Formula & Space group & System & Method & Remark & Result & measured \\
\hline
Gd2CdSe4 & Fd-3m & - & r2SCAN+rVV10 & - & volume per atom 29.1 Å³ per atom & - \\
Mg2TiTa2N6 & C2/m & - & r²SCAN & - & mh* along a 0.34 mₑ; effective mass of holes in the b direction 0.36 mₑ; hole effective mass perpendicular to the ab plane 5.1 mₑ & - \\
Sn₃Ru₁₂MgSc₈ & I4/mmm & - & r2SCAN, with independent particles & - & extinction coefficient k of the film at 365 nm 2.43; film refractive index at 365 nm 3.70 & - \\
caesium oxide(111) & Fm3̄m & - & r²SCAN & - & surface energy γ 0.15 J m-2 & - \\
Na₄Al₃TaP₆O₂₄ & P1 & - & r²SCAN & - & atomization energy per atom with SOC 5.64 eV per atom & - \\
Zn3CoN & P4/mmm & +2% uniaxial strain along [001], other dimensions held & LDA & - & calculated band gap 0.00 eV & - \\
Al₂Pt₉Y & P4/mmm & - & r²SCAN & - & unscreened Drude plasma energy 3.76 eV; lowest of the three principal unscreened plasma energies 2.90 eV; energy of the lowest plasmon mode 20.66 eV; solar absorptivity of the opaque material 41 %; visible light transmission (VLT) through a 10 nm film 13 %; bandwidth of hyperbolic dispersion 0.00 eV & - \\
GeSb₂Se₄ & R3̄m & - & r2SCAN+rVV10 & - & ab-plane effective electron mass 0.15 mₑ; me*[001] 0.43 mₑ & - \\
KRb₆CsO & P1 & - & r²SCAN & - & number of electrons in occupied 2p states per O atom 5.4; mean energy of the filled oxygen 2p states measured from the Fermi level -2.01 eV & - \\
Ru₃TaY₂ & Cmmm & - & r²SCAN & - & second-order elastic constant C11 257 GPa; second-order elastic constant C12 135 GPa; second-order elastic constant C13 88.9 GPa; second-order elastic constant C22 255 GPa; second-order elastic constant C23 88.3 GPa; second-order elastic constant C33 278 GPa & - \\
Ru₅Sc₆ & Immm & - & r²SCAN & - & real part of the relative permittivity at 633 nm 2.9; absorptive part ε2 of the complex permittivity for 633 nm light 13 & - \\
wurtzite AlN & P63mc & C on N's site next to Ti on Al's site & r²SCAN & - & complex binding energy for (C_{N}–Ti_{Al})• from C_{N}× + Ti_{Al}• (isolated defects minus complex) 0.25 eV; complex binding energy for (C_{N}–Ti_{Al})× from C_{N}′ + Ti_{Al}• (isolated defects minus complex) 1.23 eV; complex binding energy for (C_{N}–Ti_{Al})′ from C_{N}′ + Ti_{Al}× (isolated defects minus complex) 0.14 eV & - \\
InScNa₂S₄ & P2/m & - & r²SCAN & - & average volume of sodium atoms by Bader partitioning 9.1 Å3; average volume of scandium atoms by Bader partitioning 10.2 Å3; average volume of indium atoms by Bader partitioning 14.9 Å3; average volume of sulfur atoms by Bader partitioning 30.4 Å3 & - \\
Mg2Cd3ZnO6 & C2 & - & PBEsol+D3(BJ)+U & doubtful & hole eff. mass (directional harmonic avg.) 1.047 mₑ & - \\
AlCeCaO₄ & I4mm & Hᵢ & r2SCAN+U & may include the filling of a band & binding energy Eb of one inserted H atom -1.18 eV & - \\
chalcopyrite copper indium sulfide & - & Inᵢ & r2SCAN with HSE06 band edges & - & (0/+1) donor level above the valence band 1.18 eV; (0/+1) donor level below the conduction band 0.01 eV & - \\
Sn₄Y₉Se₁₀ & C2/m & - & r²SCAN & - & D_calc 5.70 g cm⁻³; E_compound − E_competing phases 13 meV atom⁻¹; cohesive energy 5.05 eV per atom; electronic density of states at the Fermi level N(EF) 0.22 per eV per atom & - \\
Pd₂Ca₆Si & P6̄2m & - & r²SCAN & - & volume per atom 27.5 Å³ per atom & - \\
M-yttrium tantalate & C2/c & - & DD-r2SCANH with spin-orbit coupling & - & calculated band gap 6.70 eV & optical gap 5.0 eV (single crystal, absorption edge from Tauc plots of polarized transmittance) \\
NaEuP2S6 & P-1 & - & r²SCAN & - & Drude plasma energy ħΩ_p 0.55 eV; √⟨v_F²⟩ 0.66 ×10⁵ m/s; figure of merit ρ0λ 127 ×10⁻¹⁶ Ω m²; minimum plasma frequency 0.35 eV; largest principal plasma frequency 0.74 eV; ρ × λ (best axis) 78.3 ×10⁻¹⁶ Ω m² & - \\
Sn5W8O22 & P63/m & N on O's site, site 12i at 0.13 0.72 0.0, in the growth that favours it most & r2SCAN with HSE06 band edges & further charges may be stable & E_f(q = -1, EF = E_VBM) 2.54 eV & - \\
RbFeSe2 & C2/c & - & r2SCAN+rVV10 and HSE06 & - & maximum polar LO phonon wavenumber 301 cm-1 & - \\
Ge₃TeSe₂ & P3m1 & - & r2SCAN+rVV10 & - & second-order elastic constant C11 106 GPa; second-order elastic constant C12 26.0 GPa; second-order elastic constant C13 24.7 GPa; second-order elastic constant C33 39.0 GPa; second-order elastic constant C44 34.6 GPa; second-order elastic constant C14 22.2 GPa & - \\
SnTi₂O₆ & P3̄1m & Tiᵢ & r2SCAN with HSE06 band edges & further charges may be stable & PL FWHM (300 K, hole capture, initial charge +3) 0.64 eV & - \\
RuFeS₂ & P4̄m2 & - & r²SCAN & - & mean Fe spin moment together with the spin it induces in its surroundings 1.89 Bohr magnetons & - \\
In₂LaGe & P4mm & - & r²SCAN & - & unscreened plasma energy ħω_pl 3.7 eV; root-mean-square Fermi velocity 0.68 ×10⁶ m/s; ħω_ln 11 meV; coupling-weighted RMS phonon energy 13 meV; product λ⟨ω²⟩ of electron-phonon coupling strength and mean-square phonon energy 56 meV²; phonon energy at 50% of the integrated e-ph coupling strength λ 12 meV & - \\
GaCu₆Ge & P4/mmm & - & r²SCAN & - & D_calc 8.87 g cm⁻³; E_compound − E_competing phases 28 meV atom⁻¹; cohesive energy 3.79 eV per atom; electronic density of states at the Fermi level N(EF) 0.30 per eV per atom & - \\
AgK₂As₃Se₆ & P2₁/c & Seᵢ & r2SCAN+rVV10 with HSE06 band edges & further charges may be stable & (+1/+2) double donor level above the valence band 0.33 eV; (+1/+2) double donor level below the conduction band 1.80 eV; (0/+1) donor level above the valence band 0.45 eV; (0/+1) donor level below the conduction band 1.69 eV; (-2/0) transition level above the valence band 1.45 eV; (-2/0) transition level below the conduction band 0.69 eV & - \\
Bi₂AcTlO₆ & R3 & - & r²SCAN & - & volume per atom 16.8 Å³ per atom & - \\
Ba2Ga3Sn & Fmmm & - & r²SCAN & - & average volume of barium atoms by Bader partitioning 30.1 Å3; average volume of gallium atoms by Bader partitioning 28.3 Å3; average volume of tin atoms by Bader partitioning 37.5 Å3 & - \\
SnGe₂STe₂ & P3m1 & at a pressure of 4 GPa & HSE06 & - & calculated band gap 0.53 eV & - \\
NaGeSb & P6₃mc & - & HSEsol+SOC & - & calculated band gap 0.38 eV & - \\